First-principles data

According to DFT (r2SCAN), 6R-CaGe2 [R-3m] has a formation energy of -0.56 eV/atom.

At the r2SCAN+U+rVV10 level, the thallium copper bromide Tl2Cu3Br8 [C2/m, monoclinic] shows a resistivity times mean free path along worst axis of 118 ×10⁻¹⁶ Ω m².

According to DFT (r2SCAN), CsYbP2O7 [P21/c] has an energy above hull of 0.0 meV/atom, a cohesive energy of 5.48 eV/atom, a density of 4.41 g/cm³ and a formation energy with spin-orbit coupling of -2.826 eV/atom.

At the DFT (PBEsol) level, Zr5FeZn4 [P4/mmm] shows a bulk modulus of 124 GPa.

At the DFT (r2SCAN) level, the V-Mo compound VMo2 [Cmcm, orthorhombic] shows an absorption of a small sphere in water (400 to 700 nm) of 9.9 μm²/μm³ and an absorption of a small sphere in water (700 to 1350 nm) of 3.6 μm²/μm³.

As measured, DyO4Ta (M'-type fergusonite, P2/a, P2/c) has a static permittivity of 19.9 (ceramic, 300 K, infrared reflectivity fit). At the DFT (r2SCAN) level, M-DyO4Ta shows a static dielectric constant of 18.6.

According to DFT (r2SCAN), the Sr-Ga compound Sr3Ga11 [Immm, orthorhombic] has a formation energy of -0.40 eV/atom.

According to hybrid DFT (HSE06), the barium scandium vanadium oxide BaScV2O8 [P-3m1, trigonal] has a calculated gap of one spin of 5.28 eV.

At the DFT (PBEsol) level, ordered CsK0.5Rb0.5TeSe2 [Cm, monoclinic] shows a hole mass (harmonic mean over directions) of 0.520 m_e and an energy of mixing from Cs2KRbTe6 and Cs2KRbSe6 in the Cm structure of -54.27 meV/atom.

At the DFT (r2SCAN) level, the potassium lithium bismuth antimonide K2Li4BiSb [Pmm2, orthorhombic] (under uniaxial strain of -0.75% in the [001] direction) shows a lowest optical phonon at the zone centre (negative if imaginary) of 64.51 cm⁻¹.

According to DFT (r2SCAN), AgCuF4 [P21/c] (at 300 K) has a lattice thermal conductivity (a) of 2.8 W/(m K), a lattice thermal conductivity (b) of 2.2 W/(m K) and a lattice thermal conductivity (c) of 1.8 W/(m K).

According to DFT (r2SCAN), the zirconium gold gallium carbide Zr4AuGaC2 [P-6m2, hexagonal] has a colour CIELAB (L*) of 71, a colour CIELAB (a*) of 6, a colour CIELAB (b*) of -2 and a colour CIELAB (C*) of 7.

At the DFT (r2SCAN) level, Ta2RhAl3 [P63/mmc] shows a resistivity times mean free path along worst axis of 20.4 ×10⁻¹⁶ Ω m².

At the DFT (r2SCAN) level, the strontium niobium oxide Sr3NbO6 [P21/c, monoclinic] shows an elastic constant (C44) of 50.2 GPa, an elastic constant (C55) of 41.2 GPa, an elastic constant (C66) of 46.8 GPa, an elastic constant (C15) of 7.1 GPa, an elastic constant (C25) of -16.6 GPa and an elastic constant (C35) of 13.8 GPa.

According to GFN1-xTB (tight binding), the Cu-Pb compound Cu7Pb [Fm-3m, cubic] has a lowest optical phonon at the zone centre (negative if imaginary) of 31.88 cm⁻¹.

According to DFT (r2SCAN), the V-Pd-Cd compound VPd6Cd [P4/mmm, tetragonal] has a field gradient Vzz (V) of 1.97 ×10²¹ V/m², a field gradient's asymmetry (V) of 0.00, a quadrupole coupling size (V) of 2.47 MHz, a highest NQR line (V) of 0.530 MHz, a field gradient Vzz (Cd) of 1.93 ×10²¹ V/m² and a field gradient's asymmetry (Cd) of 0.00.

At the DFT (r2SCAN) level, the Ta-Fe-Sn compound TaFe4Sn [F-43m, cubic] shows a unscreened plasma energy of free electrons of 1.52 eV, a lowest plasmon of 18.65 eV, a sunlight absorbed by an opaque piece of 40 %, a daylight through a 10 nm film of 17 % and a mean interband ε2 from 800 to 2500 nm of 49.

According to r2SCAN+rVV10, ordered K0.75Na0.25Se [Immm, orthorhombic] has a field gradient Vzz (Na) of 2.07 ×10²¹ V/m², a field gradient's asymmetry (Na) of 0.14, a quadrupole coupling size (Na) of 5.20 MHz, a highest NQR line (Na) of 2.61 MHz, a field gradient Vzz (Se) of 62.3 ×10²¹ V/m² and a field gradient's asymmetry (Se) of 0.04.

At the hybrid DFT (HSE06) level, the barium yttrium aluminum oxide Ba3YAl2O8 [P2/c, monoclinic] shows a calculated band gap of 2.32 eV.

According to hybrid DFT (HSE06), the lanthanum rhodium telluride LaRhTe [F-43m, cubic] has a calculated least direct gap of 1.51 eV, a calculated band gap with spin-orbit coupling of 1.17 eV and a calculated least direct gap with spin-orbit coupling of 1.38 eV.

At the DFT (r2SCAN) level, the Sr-In-Sn compound Sr3In2Sn [Cmmm, orthorhombic] shows an elastic constant (C44) of 27.8 GPa, an elastic constant (C55) of 31.1 GPa and an elastic constant (C66) of 10.3 GPa.

According to r2SCAN+rVV10, Mo2N(001) deposited on Ba3Nb2O8(0001) has a shortest distance across of 2.16 Å.

At the DFT (r2SCAN) level, the barium lutetium oxide Ba3Lu2O7 [I4/mmm, tetragonal] shows a daylight through a 10 nm film of 94 %, a width of hyperbolic range of 0.03 eV and a mean interband ε2 from 800 to 2500 nm of 9.2.

According to r2SCAN+rVV10 with HSE06 band edges, Eu on the Mg site (Eu_Mg) in Mg3SeTe2 [Cc, monoclinic] (on the 4a site, fractional coordinates 0, 0.07, 0) has a zero phonon line (electron capture at charge +1) of 2.57 eV, a relaxation energy (electron capture at charge +1) of 0.13 eV, an emission peak if radiative (electron capture at charge +1) of 2.44 eV and an emission width at 300 K (electron capture at charge +1) of 0.20 eV.